Calculated properties

Compound  Symmetry  Case  lab value  Functional  Remark  Result
orthorhombic SrCaCdSb<sub>2</sub>  Cmc2<sub>1</sub>  -  -  r²SCAN+rVV10  -  K<sub>0</sub> 40 GPa
tetragonal Li<sub>4</sub>Ca<sub>5</sub>C<sub>2</sub>  I4/mmm  -  -  r²SCAN+rVV10  -  mass per unit volume 1.56 g cm⁻³; cohesive energy E<sub>c</sub> 2.91 eV atom⁻¹; DOS at E<sub>F</sub> 0.618 per eV per atom
tetragonal LaZn<sub>2</sub>Ga<sub>2</sub>  I4/mmm  -  -  r2SCAN meta-GGA  -  mass per unit volume 6.98 g cm⁻³; decomposition energy (negative if stable) -25 meV/atom; cohesive energy E<sub>c</sub> 3.10 eV atom⁻¹; DOS at E<sub>F</sub> 0.26 per eV per atom
cubic TiPtSi  F-43m  -  -  DFT-LDA  -  theoretical direct gap E<sub>g</sub>,dir 1.675 eV
orthorhombic Ag<sub>2</sub>PdO<sub>2</sub>  Cmmm  -  Ag2PdO2 (Immm): volume = 13.56 Å³/atom (diffraction)  HSE06 hybrid DFT  -  volume per atom 20.8 Å3/atom
TaOsGe  Ima2  -  -  r2SCAN meta-GGA  -  theoretical energy gap 0.00 eV
cubic TlLi<sub>2</sub>Sb  Fm-3m  -  -  GGA-PBEsol  -  wavenumber of the lowest-lying optical phonon at the Brillouin zone centre (negative if imaginary) 51.08 cm^-1
orthorhombic titanium dioxide  Pnma  -  TiO2 (phase not stated): formation enthalpy = -938.7 kJ/mol, or -3.243 eV/atom (298 K)  GGA-PBE  -  E<sub>f</sub> -3.04 eV atom⁻¹
BaPd3Ge2  P6/mmm  -  -  r2SCAN meta-GGA  -  magnetization M 0.00 Bohr magnetons per atom
rhombohedral Ra<sub>2</sub>TiO<sub>3</sub>(TeO<sub>3</sub>)  R3m  -  -  r2SCAN meta-GGA  -  magnetization M 0.00 Bohr magnetons per atom
trigonal CaAlSiH  P3m1  cell parameters taken from SrAlSiH  -  GGA-PBEsol  doubtful: the gap is so narrow that the bands may be inverted  directional harmonic mean hole mass ⟨1/m<sub>h</sub>*⟩⁻¹ 0.358 m_e
orthorhombic magnesium orthostannate  Pbam  -  -  HSE06 hybrid DFT  -  theoretical energy gap 4.70 eV
cubic Hf<sub>2</sub>ReRh  Fm-3m  -  -  GGA-PBEsol  -  ρ(300 K) for 8 nm × 8 nm wire 38.3 uOhm cm
CdSe  F-43m  -  CdSe (P63mc): linear thermal expansion coefficient = 3.8 10⁻⁶/K (300 K), linear thermal expansion coefficient = 4.13 10⁻⁶/K (in the basal plane, 300 K, handbook value)  a learned potential, quasi-harmonic to first order, on a structure that the potential relaxed and DFT didn't  -  direction-averaged linear CTE at room temperature (MLIP) 3.0 10⁻⁶/K; linear thermal expansivity α averaged over 300–1000 K with a machine-learned force field 3.4 10⁻⁶/K; average Grüneisen parameter at room temperature from a machine-learning potential 0.36; thermal pressure coefficient αK_T at room temperature (MLIP) 0.52 MPa/K; axial thermal expansivity along a at room temperature using a machine-learned force field 3.0 10⁻⁶/K; linear thermal expansion coefficient along the b axis at room temperature from a machine-learned potential 3.0 10⁻⁶/K
rhombohedral molybdenum disulfide  -  -  -  r²SCAN+D4  -  interlayer sliding barrier 1.58 meV/Å^2; interlayer sliding barrier (at the harder gap if there are two) 1.58 meV/Å^2
orthorhombic In<sub>3</sub>Sn  Cmmm  -  -  DFT-LDA  -  E<sub>f</sub> 0.00 eV atom⁻¹
tetragonal Ca<sub>2</sub>Pd  I4/mmm  -  -  GGA-PBEsol  -  E<sub>f</sub> -0.46 eV atom⁻¹
Zr2BeSiS  P-6m2  -  -  r2SCAN meta-GGA  -  mass per unit volume 5.17 g cm⁻³; decomposition energy (negative if stable) 31 meV/atom; cohesive energy E<sub>c</sub> 5.74 eV atom⁻¹; DOS at E<sub>F</sub> 0.19 per eV per atom
VOs3Rh2  P-62m  -  -  r2SCAN meta-GGA  -  mass per unit volume 16.70 g cm⁻³; decomposition energy (negative if stable) 62 meV/atom; cohesive energy E<sub>c</sub> 6.82 eV atom⁻¹; DOS at E<sub>F</sub> 0.52 per eV per atom
tetragonal Rb<sub>2</sub>OsO<sub>4</sub>  I4/mmm  -  -  r2SCAN meta-GGA  -  mass per unit volume 6.51 g cm⁻³; decomposition energy (negative if stable) 90 meV/atom; cohesive energy E<sub>c</sub> 4.45 eV atom⁻¹; DOS at E<sub>F</sub> 0.36 per eV per atom
monoclinic Rb<sub>2</sub>MnVBr<sub>6</sub>  P2<sub>1</sub>/c  -  -  r²SCAN+U+rVV10  -  largest site-resolved magnetic moment 4.55 μ_B; saturation magnetization 0.32 T; min(E<sub>non</sub>-FM) − E<sub>FM</sub> 4 meV per magnetic atom
monoclinic K<sub>3</sub>Sm(PO<sub>4</sub>)<sub>2</sub>  P2<sub>1</sub>/m  -  -  r²SCAN0  -  volume per atom 14.0 Å3/atom
trigonal LiUOsO<sub>6</sub>  P-31c  -  -  r²SCAN+U  -  mass per unit volume 8.57 g cm⁻³; decomposition energy (negative if stable) 108 meV/atom
L21 ScCu<sub>2</sub>Al  -  -  -  GGA-PBEsol  -  near-Fermi-level density of states (DOS, window half-width ≈ 0.2 eV) 0.391 states/eV per atom; average band velocity magnitude at E<sub>F</sub> 5.618 10⁵ m/s; isotropic shear modulus μ (Hill approximation) 53.15 GPa; E<sub>Hill</sub> 138.7 GPa; second-order elastic constant C<sub>11</sub> 162.9 GPa; second-order elastic constant C<sub>12</sub> 95.78 GPa